DFT results

hybrid DFT (HSE06) predicts that cubic Ag$_{3}$HfNaTe$_{4}$ in P-43m, #215 has a unit cell dimension a of 6.678 angstrom, a mass per unit volume of 5.772 g/cc, an average nearest-neighbor distance of 2.800 angstrom, a smallest first-neighbour distance of tellurium of 2.724 angstrom and a d$_{max}$ from Te to its first coordination shell of 3.060 angstrom.

HSE06+BSE gives KTlCdHfS4 in I222 a n$_{BSE}$(589 nm) of 2.703.

DFT (r2SCAN) predicts that trigonal AsBaO$_{6}$Sb in P312, #149 has a Pugh's ratio B/G of 2.18, a speed of longitudinal sound waves of 5.66 km s⁻¹, a sound velocity v$_{T}$ (shear mode) of 3.02 km s⁻¹, an average sound velocity of 3.37 km s⁻¹, a characteristic Debye temperature Θ of 410 K and a glass limit of κ$_{lat}$ of 1.1 W m-1 K-1.

DFT (r2SCAN) predicts that Mn2CoGaC in P4/mmm has a reflectivity (450 nm) of 40 %, a reflectivity (550 nm) of 37 %, a reflectivity (633 nm) of 45 % and a reflectivity (650 nm) of 46 %.

DFT (r2SCAN) gives Y2CuZn2 in Immm a width of the photon-energy range with hyperbolic dispersion of 0.00 eV and an absorptive part ε$_{2}$ of the interband dielectric function averaged from 800 to 2500 nm of 41.

As measured, BiO4Sb (C2/c) has a highest zone-centre phonon of 783 cm⁻¹ (powder, Raman). DFT (r2SCAN) predicts that orthorhombic BiO$_{4}$Sb in Cmc2$_{1}$, #36 (remark: without LO-TO splitting) has a highest phonon wavenumber at q = 0 (without LO–TO splitting) of 809 cm^-1.

hybrid DFT (HSE06) gives TiSnO4 in I-4m2 (+1.5% biaxial strain in the (001) plane) a calculated E$_{g}$ (direct) of 4.207 eV.

DFT (r2SCAN) gives tetragonal Al$_{3}$Ga$_{3}$Nb$_{2}$ in P-4m2, #115 an imaginary part of the interband dielectric function at 3 eV of 26 and an imaginary part of the interband dielectric function at 5 eV of 21.

optB86b-vdW predicts that trigonal AsIn$_{3}$NSb in P3m1, #156 has a density of electronic states g(E) within roughly 0.2 eV on either side of the Fermi level of 0.177 states/eV per atom.

r²SCAN+rVV10 gives orthorhombic Al$_{2}$N$_{4}$ScY in Cmmm, #65 (external pressure of 6 GPa) a volume of 10.7 A^3/atom.

r²SCAN+U gives monoclinic Mo$_{4}$O$_{24}$P$_{5}$ in Cc, #9 a mean Bader charge on molybdenum atoms of 2.91 e, a mean Bader charge on phosphorus atoms of 3.91 e and a mean Bader charge on oxygen atoms of -1.30 e.

r²SCAN+SOC gives SrSnP in P4/nmm (remark: The undoped crystal's own electrons and holes change the coefficient by 10 μV/K or more up to 10²¹ per cm³ at 300 K, up to 10²¹ at 600 K and up to 10²¹ at 900 K, and the second set's often at heavier doping and lower temperature too. Those values, of which some even have their sign reversed, hang on the overlap, and on giving electrons and holes the same relaxation time. r2SCAN can close a real gap. HSE06 gives these bands no gap) an undoped a-axis Seebeck coefficient at 300 K of -3 μV K⁻¹, an undoped a-axis Seebeck coefficient at 900 K of -12 μV K⁻¹, a S$_{c}$ (undoped, 300 K) of 6 μV K⁻¹, a S$_{c}$ (undoped, 600 K) of 12 μV K⁻¹ and a S$_{c}$ (undoped, 900 K) of 20 μV K⁻¹.

r²SCAN+rVV10 with HSE06 band edges gives AgAlSe$_{2}$(101) (I-42d) on Y$_{3}$GaO$_{6}$(110) (Cmc2$_{1}$) a valence band discontinuity ΔE$_{v}$ (positive if higher in AgAlSe$_{2}$) of 2.07 eV and a conduction band discontinuity ΔE$_{c}$ (positive if higher in AgAlSe$_{2}$) of -1.05 eV.

DFT (r2SCAN) gives monoclinic Sb$_{2}$ScZn in Cm, #8 a ΔE$_{f}$ of -0.44 eV per atom.

DFT (r2SCAN) gives tetragonal CdK$_{2}$O$_{4}$Si in I-4, #82 a softest optical mode frequency at q = 0 (negative if unstable) of 58.47 cm^-1, an average high-frequency dielectric constant of 2.816, a directionally averaged long-wavelength refractive index of 1.678 and an optical anisotropy Δn (n$_{e}$ − n$_{o}$) of -0.031.

DFT (r2SCAN) predicts that Li8TiO6 in P63cm has a calculated VBM–CBM gap of 4.63 eV.